Calculated properties

Q: What does HSE06 give for K₄AuCuAsP (space group Cm)?
A: The volume is 28 A^3/atom.

Task: estimate the r2SCAN+rVV10 result for Sr₅Al₂Sb₆ (space group Pnma).
Answer: mean atoms-in-molecules (AIM) basin volume for Sr 21.2 Å^3, mean atoms-in-molecules (AIM) basin volume for Al 10.9 Å^3 and mean atoms-in-molecules (AIM) basin volume for Sb 49.0 Å^3

Task: estimate the HSE06 result for GeMoO₄ (space group C2/m).
Answer: formation energy per atom -1.8 eV per atom

Q: What does r2SCAN with HSE06 band edges give for antisite In on the Ta sublattice (InTa) in InTa(PO₄)₂(SO₄) (space group Cc) (remark: further charges may be stable)?
A: The N_unpaired (q = 0) is 2, the N_unpaired (q = -1) is 1 and the N_unpaired (q = -2) is 0.00.

Q: What does r2SCAN+rVV10 give for silver (001) in contact with Mo-ended molybdenum diboride (0001)?
A: The work of separation W_sep is 2.74 J/m^2, the metal–substrate work of adhesion Wa (not exceeding 2σ_metal) is 2.59 J/m^2, the Young's contact angle is 0 ° and the interlayer distance at the interface is 2.33 Å.

Task: estimate the r2SCAN with HSE06's shift result for amorphous Si51Ca39B10 oxynitride with 18% N (remark: a learned potential made the glass).
Answer: theoretical Tauc-plot optical bandgap 5.757 eV and refractive index at a wavelength of 633 nm 1.691

Q: What does HSE06 give for Bi₃GeS₆ (space group Cmc2₁)?
A: The theoretical band gap with SOC is 0.00 eV.

Task: estimate the r2SCAN+rVV10 result for LaPdBi₂ (space group I4/mmm).
Answer: mean atoms-in-molecules (AIM) basin volume for La 23.0 Å^3, mean atoms-in-molecules (AIM) basin volume for Pd 20.7 Å^3 and mean atoms-in-molecules (AIM) basin volume for Bi 32.2 Å^3

Q: What does HSE06 give for Cu₄SnSiS₆ (space group Cm) (-3.6% biaxial strain in the (001) plane, other dimensions held)?
A: The theoretical direct gap Eg,dir is 1.656 eV, the energy relative to the unstrained structure is 27.36 meV/atom and the mean in-plane stress σ∥ (positive = tensile) is -6.899 GPa.
In experiments on unstrained Cu2Sn0.5Si0.5S3 (alloy, Cc), the band gap is 1.4 eV.

Q: What does PBEsol give for Zn₆SnO₈ (space group Fm-3m)?
A: The wavenumber of the lowest-lying optical phonon at the Brillouin zone centre (negative if imaginary) is 57.50 cm⁻¹ and the double refraction (ne − no) is 0.000.

Task: estimate the HSE06 result for BeInF₃ (space group Pnma).
Answer: theoretical minimum direct band gap 3.13 eV and theoretical band gap with SOC 3.03 eV

Q: What does r2SCAN+rVV10 with HSE06 band edges give for a Si dopant on a Ga site (SiGa) in Cu₂Ga₂Te₃S (space group C2)?
A: The N_unpaired (q = +1) is 0.00, the N_unpaired (q = 0) is 1 and the N_unpaired (q = -1) is 0.00.

Task: estimate the r2SCAN result for P₄ON₆ (space group Pnnm).
Answer: percent change in lattice parameter a per 1% change in volume 0.61, relative change in lattice constant b (%) for a volume expansion of 1% 0.26 and axial strain εc (%) at a volume strain of 1% 0.13

Task: estimate the r2SCAN result for LiErS₂ (space group R-3m).
Answer: 1D u_rms(Li) at 298 K 0.187 Å, 1D u_rms(Er) at 298 K 0.086 Å and 1D u_rms(S) at 298 K 0.088 Å

Q: What does DD-RSH-CAM give for Zr on La's site in La2MgGeO6 (space group R-3)?
A: The ε(-3/-2) − Ev is 6.69 eV and the Ec − ε(-3/-2) is 0.41 eV.

Q: What does PBEsol give for HfTa₂AlC₄ (space group P-1)?
A: The volume is 11 A^3/atom.